DFT results

According to r²SCAN, Sr₂Pd₇ZnP₃ (space group I-4m2) has a reflectivity (450 nm) of 47 %, a reflectivity (550 nm) of 52 %, a reflectivity (633 nm) of 48 % and a reflectivity (650 nm) of 48 %. At the r²SCAN level, ordered Ba₀.₅Sr₀.₅AgZn (space group P-3m1) shows a bandwidth of hyperbolic dispersion of 0.00 eV and a mean imaginary dielectric constant ε₂ due to interband transitions at wavelengths of 800 to 2500 nm of 31. According to HSE06, Ge on Si's site in amorphous ZrSiO4 (mean over sites) (remark: this method failed its lab check; a learned potential made the glass; the carrier often lies away from the defect) has a (+/0) CTL above the VBM of 0.73 eV and a (+/0) CTL below the CBM of 4.83 eV. At the BLYP level, DyCuGe (space group P6₃mc) shows an E_f of -0.6 eV/atom. At the r2SCAN with HSE06 band edges level, ZrVSi on SiGe(110) (remark: this method failed its lab check) shows a φBn of 0.58 eV and a φBp of 0.45 eV. At the r²SCAN level, La₃ONSe₂ (space group C2/m) shows a principal component of the electric field gradient at the oxygen site of -1.40 ×10²¹ V/m², an O quadrupolar asymmetry parameter ηQ of 0.45, an O quadrupolar coupling magnitude of 0.868 MHz, a maximum oxygen nuclear quadrupole resonance (NQR) frequency of 0.251 MHz, a principal component of the electric field gradient at the nitrogen site of -1.29 ×10²¹ V/m² and a N quadrupolar asymmetry parameter ηQ of 0.12. At the HSE06 level, MgPdPtGe2 (space group I-4m2) shows a computed band-gap energy of 0.0 eV. At the r2SCAN+rVV10 level, C₁₄H₁₉BF₂O₃ (space group P-1) shows a principal component of the electric field gradient at the boron site of 0.53 ×10²¹ V/m², a B quadrupolar asymmetry parameter ηQ of 0.12, a B quadrupolar coupling magnitude of 0.519 MHz and a maximum boron nuclear quadrupole resonance (NQR) frequency of 0.260 MHz. At the r2SCAN + SOC level, Ni₉PdAl₂ (space group P4/mmm) shows a spin magnetization μ₀M of 0.38 T. According to r²SCAN, YGe2NbO8 (space group I-4m2) has a n(Y 4d) per atom summed over filled states of 1.1, a mean energy of the filled yttrium 4d states measured from the valence band edge of -2.59 eV, a n(Ge 4s) per atom summed over filled states of 0.5, a mean energy of the filled germanium 4s states measured from the valence band edge of -6.74 eV, a n(Ge 4p) per atom summed over filled states of 0.9 and a mean energy of the filled germanium 4p states measured from the valence band edge of -3.78 eV. According to r²SCAN, Cm₆HfO₁₂ (space group R-3) (temp. 300 K) has a lattice thermal conductivity along the a axis within a single 100 nm grain of 3.2 W/(m·K), a b-axis lattice thermal conductivity of a single 100 nm grain of 3.2 W/(m·K) and a c-axis κph within one 100 nm crystallite of 3.4 W/(m·K). According to PET-OMat-S (machine-learned potential), epsilon-Ag₃Sn ((100)-plane biaxial strain: -1%) has a volume per atom of 19 Å³/atom. When unstrained Ag3Sn (Pmmn) is measured, the volume is 18.49 Å³/atom (diffraction). According to r²SCAN, CeAgAl₃ (space group I4mm) has a Ce-5d N(EF) per eV per Ce atom of 0.42, a Ce-4f N(EF) per eV per Ce atom of 0.38, an Ag-4d N(EF) per eV per Ag atom of 0.035 and an Al-3p N(EF) per eV per Al atom of 0.16. At the r2SCAN+rVV10 level, In₄Sn₃O₁₂(01-1) (P-1) with a HgCdO₂(010) (C2/m) overlayer shows a work of interfacial separation of 1.17 J m-2, a shortest nearest-neighbour distance across the interface of 2.11 angstrom and an interface dipole Δ of -1.03 eV. According to MACE-MPA-0 (machine-learned potential), CaTiZnGa (space group F-43m) has a softest optical mode frequency at q = 0 (negative if unstable) of 96.31 cm⁻¹. At the r2SCAN+rVV10 level, AuSCl3 (space group C2/c) shows a ΔE_hull of 87 meV/atom, a cohesive energy Ec of 2.46 eV/atom, a ρ_calc of 3.81 g/cm^3 and a formation energy E_f calculated with spin–orbit coupling (SOC) of -0.292 eV/atom. At the r2SCAN shifted to the HSE06 gap level, Sr₆CdZr(BO₃)₆ (space group R-3) shows an ordinary index no at 589 nm (E ⊥ c) of 1.75 and a refractive index at 589 nm for light polarized along c of 1.77. At the GGA-PBEsol level, GeV2C2Sn (space group P3m1) (on the lattice of GeSi2C2Sn) shows a softest optical mode frequency at q = 0 (negative if unstable) of 48.30 cm⁻¹. According to r2SCAN+rVV10 shifted to the HSE06 gap, CsNaAsCl6 (space group P312) has a computed offset of the absorption onset above the band gap of 0.02 eV, a photon energy at which the direct absorption coefficient reaches 10 μm⁻¹ of 2.73 eV, a 589 nm absorption coefficient due to k-conserving transitions of 0.51 per μm and an ideal solar cell efficiency for a 0.5 μm thick absorber with direct absorption only of 7.9 %. At the HSEsol+SOC level, the (110) surface of AuInSn (space group F-43m) (7.0 Å film) shows an E_vac − EF of 4.4 eV. At the r²SCAN level, Hf₂V₃Pt (space group R-3m) shows an E_f of -0.5 eV/atom. At the r2SCAN+U level, MnSO₃ (space group R-3) shows a net spin moment of 0.0 μ_B/atom. At the RPA+ on HSE06's orbitals level, Pdᵢ migration in wurtzite GaN (doubly positive, unpaired electrons: 2) (remark: If the spin changes on the way, to 0 unpaired electrons, the barrier in r2SCAN could be as low as 0.41 eV; If the spin changes on the way, to 0 unpaired electrons, the barrier in HSE06 could be as low as 0.44 eV; this method missed its lab check) shows a barrier height for (0 0 1) in-plane migration of 0.72 eV. At the r²SCAN level, Ca₈PdAu₅ (space group I-4) shows a principal component of the electric field gradient at the palladium site of -5.18 ×10²¹ V/m², a Pd quadrupolar asymmetry parameter ηQ of 0.00, a Pd quadrupolar coupling magnitude of 82.7 MHz and a maximum palladium nuclear quadrupole resonance (NQR) frequency of 24.8 MHz. At the r²SCAN level, Mg(IO₃)₂ (space group P2₁) shows an effective electron mass at 9° to the c direction of 1.3 m0, a conduction-band effective mass along b of 1.4 m0 and a conduction-band effective mass 9° off the bc-plane normal of 3.4 m0. At the r²SCAN level, HfMoSn4 (space group I4/mcm) (remark: metallic, and in good metals electrons carry most of the heat) shows a bulk-to-shear modulus ratio of 1.63, a longitudinal elastic wave velocity (vl) of 4.58 km/s, a speed of sound (transverse waves) of 2.66 km/s, a mean sound velocity vm of 2.95 km/s, a Debye temperature of 310 K and a minimum lattice contribution to the thermal conductivity of 0.69 W/(m·K). At the r²SCAN level, ordered Ba₀.₅Ca₀.₅ZnGe (space group P-3m1) shows an avg. Bader vol. (Ba) of 28.5 Å³, an avg. Bader vol. (Ca) of 14.4 Å³, an avg. Bader vol. (Zn) of 20.4 Å³ and an avg. Bader vol. (Ge) of 31.3 Å³. According to r2SCAN+U, Ca₃Cr₃(PO₄)₄ (space group P-1) has a computed band-gap energy of 2.9 eV. At the GGA-PBEsol level, In₃Te (space group Imm2) shows a D(E) averaged from about 0.2 eV below to about 0.2 eV above EF of 0.287 states/eV per atom and a mean Fermi velocity ⟨vF⟩ of 9.276 10⁵ m/s. At the r²SCAN level, a sulfur-on-oxygen substitution (site 2 of 3) in CsLi₂H₃O₃ (space group P2₁/m) (1 in every 12 substituted) shows a substitution energy E_sub of 2.3 eV. At the r²SCAN level, L21 Au₂ZrIn shows an intraband plasma frequency of 5.35 eV, a root-mean-square Fermi velocity of 8.47 ×10⁵ m/s and a λ × ρ0 of 14.6 ×10⁻¹⁶ Ω m². At the r2SCAN with HSE06 band edges level, C on O's site in La2(SeO3)3 (space group Pnma) (site 8d at 0.06 0.66 0.76) (remark: further charges may be stable) shows a (4+/2+) CTL above the VBM of 1.26 eV, a (4+/2+) CTL below the CBM of 3.80 eV, a (2+/+) CTL above the VBM of 1.54 eV, a (2+/+) CTL below the CBM of 3.52 eV, a (+/0) CTL above the VBM of 2.20 eV and a (+/0) CTL below the CBM of 2.85 eV.